DFT results

PBEsol+DMFT run on Co₆NiGe in P-6m2, -1.5% biaxial strain in the (0001) plane finished: electronic heat capacity coefficient γ = 78.632 mJ/(mol K²)
DFT (r2SCAN) run on Ga₅Au₂Ti₄ in P2/m finished: energy above hull = 48 meV/atom, cohesive energy = 4.07 eV/atom, states at Fermi level = 0.44 per eV per atom, unenhanced Sommerfeld coefficient = 11.3 mJ/(mol K²), density = 8.70 g/cm³, formation energy with spin-orbit coupling = -0.465 eV/atom
DFT-PBEsol run on Be₂MgAs₂ in P-3m1 finished: entropy at 298.15 K = 122.40 J/(mol K)
PBEsol+DMFT run on TiCu2Al in Fm-3m, -1% biaxial strain in the (110) plane finished: electronic heat capacity coefficient γ = 4.500 mJ/(mol K²)
PBEsol+DMFT run on Cu₂SrAs₂, (100) thin film, about 11 Å thick (on the ordered crystal's own axes), with Pd for the outermost Cu finished: electronic heat capacity coefficient γ = 4.380 mJ/(mol K²)
DFT (r2SCAN) run on InAu₂Ca in P6₃/mmc finished: energy above hull = 1 meV/atom, cohesive energy = 3.51 eV/atom, states at Fermi level = 0.37 per eV per atom, unenhanced Sommerfeld coefficient = 3.52 mJ/(mol K²), density = 10.26 g/cm³, formation energy with spin-orbit coupling = -0.683 eV/atom
PBEsol+DMFT run on CoVSi₂ in P4/nmm finished: electronic heat capacity coefficient γ = 7.856 mJ/(mol K²)
r2SCAN+rVV10, quasi-harmonic to first order, at constant pressure, with the electrons' part, if any run on Al₄LuLa in R-3m finished: heat capacity at constant pressure at 300 K by r2SCAN = 142.2 J/(mol K)
DFT (r2SCAN) run on Fe2Al9 in P21/c finished: specific heat at 300 K = 0.710 J/(g K), electrons part of heat capacity = 3 J/(mol K)
DFT (r2SCAN) run on PtFe₅ in P4/mmm finished: energy above hull = 33 meV/atom, cohesive energy = 4.96 eV/atom, states at Fermi level = 0.54 per eV per atom, unenhanced Sommerfeld coefficient = 7.56 mJ/(mol K²), density = 10.51 g/cm³, formation energy with spin-orbit coupling = -0.122 eV/atom
DFT (r2SCAN) run on Cu₂As in P4/nmm finished: isochoric heat capacity (50 K) = 29.1 J/(mol K), isochoric heat capacity (100 K) = 54.9 J/(mol K), isochoric heat capacity (200 K) = 68.7 J/(mol K), isochoric heat capacity (298 K) = 72.0 J/(mol K), isochoric heat capacity (600 K) = 74.1 J/(mol K), isochoric heat capacity (1000 K) = 74.7 J/(mol K)
PBEsol+DMFT run on Fe₂Si(11-20) surface in P-3m1, 3.9 Å film finished: electronic heat capacity coefficient γ = 86.25 mJ/(mol K²)
PBEsol+DMFT run on In₈Co in P-62m finished: electronic heat capacity coefficient γ = 10.035 mJ/(mol K²)
PBEsol+DMFT run on AgNi₄Pt₅ in P4/mmm finished: electronic heat capacity coefficient γ = 63.95 mJ/(mol K²)
PBEsol+DMFT run on MoGeO₄ in Pmmm finished: electronic heat capacity coefficient γ = 21.798 mJ/(mol K²)
r2SCAN+U+rVV10 run on MnNaRb₂Br₆ in Fm-3m finished: energy above hull = 49 meV/atom, states at Fermi level = 0.43 per eV per atom, unenhanced Sommerfeld coefficient = 10.1 mJ/(mol K²), density = 3.92 g/cm³
DFT (r2SCAN) run on Al₂Mg₂CaN₄ in Cm finished: vibrational entropy (50 K) = 3.6 J/(mol K), vibrational entropy (100 K) = 20.7 J/(mol K), vibrational entropy (200 K) = 74.7 J/(mol K), vibrational entropy (298 K) = 129.6 J/(mol K), vibrational entropy (600 K) = 257.4 J/(mol K), vibrational entropy (1000 K) = 365.4 J/(mol K)
DFT (r2SCAN) run on RuSrO₃ in C2/m finished: isochoric heat capacity (50 K) = 13.5 J/(mol K), isochoric heat capacity (100 K) = 37.0 J/(mol K), isochoric heat capacity (200 K) = 75.5 J/(mol K), isochoric heat capacity (298 K) = 96.0 J/(mol K), isochoric heat capacity (600 K) = 116.0 J/(mol K), isochoric heat capacity (1000 K) = 121.5 J/(mol K)
DFT-PBEsol run on Rh2Sb in Fm-3m finished: lowest optical phonon at the zone centre (negative if imaginary) = 199.0 cm⁻¹, mean linear thermal expansion coefficient at 300 K = 7.393 10⁻⁶/K, mean Grüneisen parameter at 300 K = 1.809, heat capacity at constant pressure at 300 K = 72.21 J/(mol K), entropy at 298.15 K = 99.96 J/(mol K)
DFT (r2SCAN) run on zeta-Mn2N in Pbcn finished: specific heat at 300 K = 0.527 J/(g K), electrons part of heat capacity = 0.9 J/(mol K)
DFT (r2SCAN) run on TiTaPdCu in P4mm finished: energy above hull = 64 meV/atom, cohesive energy = 5.44 eV/atom, states at Fermi level = 0.54 per eV per atom, unenhanced Sommerfeld coefficient = 5.04 mJ/(mol K²), density = 10.92 g/cm³, formation energy with spin-orbit coupling = -0.283 eV/atom
r2SCAN+rVV10 run on NiAuGa2Te4 in I-4 finished: energy above hull = 90 meV/atom, cohesive energy = 3.31 eV/atom, states at Fermi level = 0.21 per eV per atom, unenhanced Sommerfeld coefficient = 3.84 mJ/(mol K²), density = 6.76 g/cm³, formation energy with spin-orbit coupling = -0.203 eV/atom
r2SCAN+U run on Mn₂Y₂RaO₇ in I4/mmm finished: energy above hull = 70 meV/atom, states at Fermi level = 0.08 per eV per atom, unenhanced Sommerfeld coefficient = 2.2 mJ/(mol K²), density = 6.76 g/cm³, formation energy with spin-orbit coupling = -2.953 eV/atom
r2SCAN+U run on FePO4 in Pna21 finished: vibrational entropy (50 K) = 15.6 J/(mol K), vibrational entropy (100 K) = 37.8 J/(mol K), vibrational entropy (200 K) = 79.2 J/(mol K), vibrational entropy (298 K) = 113.4 J/(mol K), vibrational entropy (600 K) = 193.8 J/(mol K), vibrational entropy (1000 K) = 262.8 J/(mol K) [measured: FePO4 (P3121): standard entropy 122.2 J/(mol K) (298.15 K, PPMS calorimetry)]
DFT (r2SCAN) run on TaNp₃U₂N₆ in C2/m finished: energy above hull = 16 meV/atom, cohesive energy = 6.58 eV/atom, states at Fermi level = 0.51 per eV per atom, unenhanced Sommerfeld coefficient = 14.3 mJ/(mol K²), density = 14.48 g/cm³, formation energy with spin-orbit coupling = -1.541 eV/atom
r2SCAN+rVV10 run on W₂CrTe₂Se₄ in Pc finished: energy above hull = 82 meV/atom, cohesive energy = 4.49 eV/atom, states at Fermi level = 0.06 per eV per atom, unenhanced Sommerfeld coefficient = 1.35 mJ/(mol K²), density = 8.22 g/cm³, formation energy with spin-orbit coupling = -0.437 eV/atom
DFT (r2SCAN) run on AuMg₂Ba in Cmcm finished: energy above hull = 0.0 meV/atom, cohesive energy = 2.70 eV/atom, states at Fermi level = 0.57 per eV per atom, unenhanced Sommerfeld coefficient = 5.36 mJ/(mol K²), density = 5.58 g/cm³, formation energy with spin-orbit coupling = -0.495 eV/atom
r2SCAN+rVV10 run on Ga2BiSb in I-42d finished: energy above hull = 6 meV/atom, cohesive energy = 2.95 eV/atom, states at Fermi level = 0.003 per eV per atom, unenhanced Sommerfeld coefficient = 0.032 mJ/(mol K²), density = 6.52 g/cm³, formation energy with spin-orbit coupling = -0.081 eV/atom
DFT-PBEsol run on Ag₂HfMg in Fm-3m finished: lowest optical phonon at the zone centre (negative if imaginary) = 99.28 cm⁻¹, mean linear thermal expansion coefficient at 300 K = 12.50 10⁻⁶/K, mean Grüneisen parameter at 300 K = 1.844, heat capacity at constant pressure at 300 K = 98.96 J/(mol K), entropy at 298.15 K = 160.96 J/(mol K)
DFT (r2SCAN) run on GaTi₃N in Cmcm finished: energy above hull = 0.0 meV/atom, cohesive energy = 5.51 eV/atom, states at Fermi level = 0.56 per eV per atom, unenhanced Sommerfeld coefficient = 6.60 mJ/(mol K²), density = 5.58 g/cm³
DFT (r2SCAN) run on Ba2Gd(CO3)2F3 in Pbcn finished: vibrational entropy (50 K) = 29 J/(mol K), vibrational entropy (100 K) = 97 J/(mol K), vibrational entropy (200 K) = 223 J/(mol K), vibrational entropy (298 K) = 316 J/(mol K), vibrational entropy (600 K) = 512 J/(mol K), vibrational entropy (1000 K) = 675 J/(mol K)
PBEsol+DMFT run on Sc3Fe2RuSi3 in Amm2 finished: electronic heat capacity coefficient γ = 17.604 mJ/(mol K²)